Laboratory data

- TaSe2 (3R, R-3m, hexagonal axes, 9 atoms per cell, phase reported at Ta excess x 0.03-0.25): unit cell volume (measured) 194.4 Å³
- H8PbC6I4N4 (C2/c, 92 atoms per cell, 223 K, diffraction): unit cell volume (measured) 1588 Å³